DFT results

| Crystal | Space group | Functional | r²SCAN bandgap excluding SOC [eV] | expt. |
|---|---|---|---|---|
| TlAgZrCl6 | P-31c, no. 163 | r2SCAN | 2.49 | - |
| RbBaPaO4 | I4mm, no. 107 | r2SCAN | 3.65 | - |
| Na2MgB4N4H20 | I41/a | r2SCAN | 5.60 | - |
| ordered LaI2.5Cl0.5 | Pm, no. 6 | r2SCAN | 2.65 | - |
| Ag3PdCl7 | Cm, no. 8 | r2SCAN | 0.38 | - |
| HfSnSe3 | P21/m, no. 11 | r2SCAN | 0.16 | - |
| C12H7CuN6O2 | P21, no. 4 | r2SCAN | 1.45 | - |
| SrSiF6 | R-3m, no. 166 | r2SCAN | 8.69 | - |
| Cs2LiBiCl6 | Fm-3m, no. 225 | r2SCAN | 4.05 | - |
| AgIrS2 | P2/c, no. 13 | r2SCAN | 0.83 | - |
| NaBS2O8 | P2/c, no. 13 | r2SCAN | 7.02 | - |
| CsMoO2(NO3)3 | C2, no. 5 | r2SCAN | 3.07 | - |
| MoS2 | P63/mmc, no. 194 | r2SCAN | 1.33 | - |
| BiCuTe2 | Pnma, no. 62 | r2SCAN | 0.38 | - |
| MgHgP2O7 | P-1 | r2SCAN | 2.74 | - |
| AgGe2O2(AsO4) | C2/c, no. 15 | r2SCAN | 2.67 | - |
| C5H5BBrF4N | C2/c, no. 15 | r2SCAN | 3.94 | - |
| vacancy-ordered double perovskite Cs2TiCl6 | - | r2SCAN | 2.53 | Cs2TiCl6 (Fm-3m): optical gap = 2.54 eV (film, optical absorption onset) |
| Ba2SiSe5 | Cm | r2SCAN | 1.20 | - |
| BaCrO4 | Cmcm, no. 63 | r2SCAN | 2.94 | BaCrO4 (Pnma): band gap = 2.6 eV |
| Rb4Cd3Br10 | I4/mmm, no. 139 | r2SCAN | 1.90 | - |
| ScSb3S6 | P21/m | r2SCAN | 0.99 | - |
| CsNbS6 | Cc | r2SCAN | 1.99 | - |
| Li2BaHfCl8 | C2/m, no. 12 | r2SCAN | 3.90 | - |
| C15H13ClN2O | P21, no. 4 | r2SCAN | 3.38 | - |
| CaGa2S4 | Cccm, no. 66 | r2SCAN | 3.06 | CaGa2S4 (orthorhombic, Fddd): band gap = 4.2 eV |
| NaGaSn2F8 | P-1 | r2SCAN | 3.58 | - |
| Ac2GeMoO8 | I-4 | r2SCAN | 2.83 | - |
| CaY2O4 | Cmcm, no. 63 | r2SCAN | 3.69 | - |